First-principles data

cubic ordered Na<sub>0.25</sub>Li<sub>0.75</sub>Cl (#221)
functional: DD-r2SCANH
computed bandgap energy: 9.35 eV

WC-type NNb, +2% biaxial strain in the (11-20) plane, other dimensions held
functional: revPBE
computed bandgap energy: 0.00 eV
lab value: unstrained NNb (phase not stated): band gap 0 eV (a metal, no gap)

rhombohedral As<sub>7</sub>Cs<sub>3</sub> (#146)
functional: HSE06
computed bandgap energy: 1.41 eV

triclinic F<sub>6</sub>H<sub>3</sub>N (#1)
functional: r2SCAN+rVV10
computed bandgap energy: 7.01 eV

chalcopyrite AgGaTe<sub>2</sub>
functional: HSE06@PBE
computed bandgap energy: 1.11 eV
lab value: band gap 1.32 eV (chalcopyrite, 300 K)

tetragonal Br<sub>6</sub>Cs<sub>2</sub>InSn (#123)
functional: HSE06
computed bandgap energy: 0.00 eV

HfTiSi4 (Amm2)
functional: BLYP
computed bandgap energy: 0.00 eV

L10 NiPd (P4/mmm)
functional: PBE
computed bandgap energy: 0.00 eV

rhombohedral N<sub>3</sub>SSc<sub>4</sub> (#166)
functional: r2SCAN
computed bandgap energy: 0.00 eV

hexagonal CuLi<sub>2</sub>N (#194)
functional: HSE06
computed bandgap energy: 0.58 eV

InRhCl6 (P312)
functional: rev-vdW-DF2
computed bandgap energy: 1.78 eV

monoclinic Br<sub>2</sub>NbS<sub>2</sub> (#12)
functional: HSE06+D3
computed bandgap energy: 2.32 eV

tetragonal NRbSc<sub>2</sub>Te<sub>2</sub> (#123)
functional: HSE06
computed bandgap energy: 1.04 eV

tetragonal LiMnS<sub>2</sub> (#141)
functional: r2SCAN
computed bandgap energy: 0.00 eV

tetragonal Hf<sub>2</sub>Pd<sub>3</sub> (#139)
functional: r2SCAN
computed bandgap energy: 0.00 eV

hexagonal GeLiY (#189)
functional: r2SCAN
computed bandgap energy: 0.00 eV

KCrAs (P4/nmm)
functional: r2SCAN
computed bandgap energy: 0.00 eV

tetragonal O<sub>6</sub>Sr<sub>2</sub>TiZr (#87), (100) slab, 11.4 Å film
functional: r2SCAN
computed bandgap energy: 3.42 eV

Ag2TeS3 (Cc)
functional: DD-r2SCANH with spin-orbit coupling
computed bandgap energy: 1.94 eV

rhombohedral BiF<sub>6</sub>Rb (#148)
functional: r2SCAN
computed bandgap energy: 3.84 eV

monoclinic CaH<sub>4</sub>N<sub>2</sub> (#12)
functional: r2SCAN+rVV10
computed bandgap energy: 3.18 eV

tetragonal AgAlSiTe<sub>4</sub> (#82)
functional: DD-RSH-CAM with spin-orbit coupling
computed bandgap energy: 1.64 eV

2H-CSi (#186), at 6 GPa
functional: GW (G0W0 from PBE)
computed bandgap energy: 3.10 eV
lab value: CSi (2H, P63mc) at ambient pressure: band gap 3.3 eV

NaCl-type CdS
functional: GW (G0W0 from PBE)
computed bandgap energy: 1.29 eV
lab value: CdS (wurtzite, P63mc): band gap 2.42 eV (at Γ)

tetragonal Ga<sub>2</sub>Se<sub>4</sub>Zn (#82), on the lattice of ZnGa2S4
functional: HSE06@PBE
computed bandgap energy: 2.67 eV
lab value: unstrained Ga2Se4Zn (I-4): band gap 2.47 eV (powder, 295 K, diffuse reflectance)

orthorhombic AsCsO<sub>3</sub> (#36)
functional: HSE06
computed bandgap energy: 5.32 eV

rhombohedral Br<sub>8</sub>Nb<sub>3</sub> (#166)
functional: PW91
remark: doubtful: the gap is so narrow that the bands may be crossed or inverted
computed bandgap energy: 0.06 eV
lab value: optical gap 0.37 eV (layer-dimerized low-temperature phase, single crystal, FTIR transmission spectroscopy)

cubic Hg<sub>3</sub>Sb<sub>2</sub>Se<sub>6</sub> (#217)
functional: an optimally tuned hybrid with spin-orbit coupling
computed bandgap energy: 2.57 eV

Ca3GeTe4 (R3m)
functional: DD-r2SCANH with spin-orbit coupling
computed bandgap energy: 1.66 eV

hexagonal IRb (#194)
functional: r2SCAN
computed bandgap energy: 4.28 eV
lab value: IRb (Fm-3m): band gap 5.8 eV

rocksalt BaTe (#225), +1.5% uniaxial strain along [001]
functional: r2SCAN
computed bandgap energy: 1.96 eV

zinc-blende BP (F-43m)
functional: GW (G0W0 from PBE)
computed bandgap energy: 1.91 eV
lab value: band gap 2.0 eV (300 K)